First-principles data

Sr₃MgGe₂ (Ibam, no. 72); r²SCAN; constant-volume heat capacity at 50 K: 65.4 J/(mol K); constant-volume heat capacity at 100 K: 114.0 J/(mol K); constant-volume heat capacity at 200 K: 138.6 J/(mol K); constant-volume heat capacity at 298 K: 144.6 J/(mol K); constant-volume heat capacity at 600 K: 148.2 J/(mol K); constant-volume heat capacity at 1000 K: 149.4 J/(mol K)
alpha-cadmium diphosphide (CdP2); r²SCAN; constant-volume heat capacity at 50 K: 19.8 J/(mol K); constant-volume heat capacity at 100 K: 36.9 J/(mol K); constant-volume heat capacity at 200 K: 57.3 J/(mol K); constant-volume heat capacity at 298 K: 65.4 J/(mol K); constant-volume heat capacity at 600 K: 72.3 J/(mol K); constant-volume heat capacity at 1000 K: 73.8 J/(mol K); vs experiment: CdP2 (P43212): heat capacity 68.19 J/(mol K) (300 K)
orthorhombic aluminum molybdate (Al2Mo3O12); r²SCAN; constant-volume heat capacity at 50 K: 48 J/(mol K); constant-volume heat capacity at 100 K: 126 J/(mol K); constant-volume heat capacity at 200 K: 238 J/(mol K); constant-volume heat capacity at 298 K: 299 J/(mol K); constant-volume heat capacity at 600 K: 377 J/(mol K); constant-volume heat capacity at 1000 K: 405 J/(mol K)
sodium manganese silicate (Na₂MnSiO₄) (Pc, no. 7); r²SCAN+U; constant-volume heat capacity at 50 K: 24.8 J/(mol K); constant-volume heat capacity at 100 K: 67.2 J/(mol K); constant-volume heat capacity at 200 K: 120.8 J/(mol K); constant-volume heat capacity at 298 K: 148.8 J/(mol K); constant-volume heat capacity at 600 K: 181.6 J/(mol K); constant-volume heat capacity at 1000 K: 192.8 J/(mol K)
Cs₂CaEuBi₂ (P-4m2, no. 115); r²SCAN+rVV10; constant-volume heat capacity at 50 K: 103.8 J/(mol K); constant-volume heat capacity at 100 K: 133.2 J/(mol K); constant-volume heat capacity at 200 K: 145.2 J/(mol K); constant-volume heat capacity at 298 K: 147.6 J/(mol K); constant-volume heat capacity at 600 K: 149.4 J/(mol K); constant-volume heat capacity at 1000 K: 149.4 J/(mol K)
zinc hexafluorozirconate (ZnZrF₆) (R-3, no. 148); r²SCAN; constant-volume heat capacity at 50 K: 40.0 J/(mol K); constant-volume heat capacity at 100 K: 92.8 J/(mol K); constant-volume heat capacity at 200 K: 146.4 J/(mol K); constant-volume heat capacity at 298 K: 169.6 J/(mol K); constant-volume heat capacity at 600 K: 190.4 J/(mol K); constant-volume heat capacity at 1000 K: 196.0 J/(mol K)
CsAg2I3 (Pnma); r²SCAN+rVV10; constant-volume heat capacity at 50 K: 108.0 J/(mol K); constant-volume heat capacity at 100 K: 136.2 J/(mol K); constant-volume heat capacity at 200 K: 145.8 J/(mol K); constant-volume heat capacity at 298 K: 148.2 J/(mol K); constant-volume heat capacity at 600 K: 149.4 J/(mol K); constant-volume heat capacity at 1000 K: 149.4 J/(mol K)
LaMg2ZnP3 (P63/mmc); r²SCAN; constant-volume heat capacity at 50 K: 37.1 J/(mol K); constant-volume heat capacity at 100 K: 90.3 J/(mol K); constant-volume heat capacity at 200 K: 142.1 J/(mol K); constant-volume heat capacity at 298 K: 158.2 J/(mol K); constant-volume heat capacity at 600 K: 170.1 J/(mol K); constant-volume heat capacity at 1000 K: 172.9 J/(mol K)
Ba₂Zr₇O₁₆ (R-3, no. 148); r²SCAN; constant-volume heat capacity at 50 K: 62 J/(mol K); constant-volume heat capacity at 100 K: 192 J/(mol K); constant-volume heat capacity at 200 K: 390 J/(mol K); constant-volume heat capacity at 298 K: 488 J/(mol K); constant-volume heat capacity at 600 K: 582 J/(mol K); constant-volume heat capacity at 1000 K: 608 J/(mol K)
half-Heusler MgPtSb; r²SCAN; constant-volume heat capacity at 50 K: 26.1 J/(mol K); constant-volume heat capacity at 100 K: 50.4 J/(mol K); constant-volume heat capacity at 200 K: 66.6 J/(mol K); constant-volume heat capacity at 298 K: 71.1 J/(mol K); constant-volume heat capacity at 600 K: 73.8 J/(mol K); constant-volume heat capacity at 1000 K: 74.4 J/(mol K)
KSbSeS (P-1, no. 2); r²SCAN+rVV10; constant-volume heat capacity at 50 K: 41.6 J/(mol K); constant-volume heat capacity at 100 K: 71.2 J/(mol K); constant-volume heat capacity at 200 K: 90.0 J/(mol K); constant-volume heat capacity at 298 K: 95.2 J/(mol K); constant-volume heat capacity at 600 K: 98.4 J/(mol K); constant-volume heat capacity at 1000 K: 99.2 J/(mol K)
Tl₂Au₄S₃ (Pmmn, no. 59); r²SCAN; constant-volume heat capacity at 50 K: 123.3 J/(mol K); constant-volume heat capacity at 100 K: 162.0 J/(mol K); constant-volume heat capacity at 200 K: 198.9 J/(mol K); constant-volume heat capacity at 298 K: 211.5 J/(mol K); constant-volume heat capacity at 600 K: 221.4 J/(mol K); constant-volume heat capacity at 1000 K: 223.2 J/(mol K)
TaVO₄ (P2₁/c, no. 14); r²SCAN+U; constant-volume heat capacity at 50 K: 13.8 J/(mol K); constant-volume heat capacity at 100 K: 41.4 J/(mol K); constant-volume heat capacity at 200 K: 87.0 J/(mol K); constant-volume heat capacity at 298 K: 112.2 J/(mol K); constant-volume heat capacity at 600 K: 138.0 J/(mol K); constant-volume heat capacity at 1000 K: 145.2 J/(mol K)
Sn2ClF3 (P213); r²SCAN; constant-volume heat capacity at 50 K: 52.8 J/(mol K); constant-volume heat capacity at 100 K: 90.6 J/(mol K); constant-volume heat capacity at 200 K: 125.4 J/(mol K); constant-volume heat capacity at 298 K: 136.8 J/(mol K); constant-volume heat capacity at 600 K: 146.4 J/(mol K); constant-volume heat capacity at 1000 K: 148.2 J/(mol K)
thiospinel CuIr2S4 (Fd-3m); r²SCAN; constant-volume heat capacity at 50 K: 35.7 J/(mol K); constant-volume heat capacity at 100 K: 81.9 J/(mol K); constant-volume heat capacity at 200 K: 135.8 J/(mol K); constant-volume heat capacity at 298 K: 154.7 J/(mol K); constant-volume heat capacity at 600 K: 169.4 J/(mol K); constant-volume heat capacity at 1000 K: 172.9 J/(mol K)
AuVS₂ (P6₃/mmc, no. 194); r²SCAN; constant-volume heat capacity at 50 K: 22.4 J/(mol K); constant-volume heat capacity at 100 K: 43.6 J/(mol K); constant-volume heat capacity at 200 K: 73.6 J/(mol K); constant-volume heat capacity at 298 K: 85.6 J/(mol K); constant-volume heat capacity at 600 K: 96.0 J/(mol K); constant-volume heat capacity at 1000 K: 98.4 J/(mol K)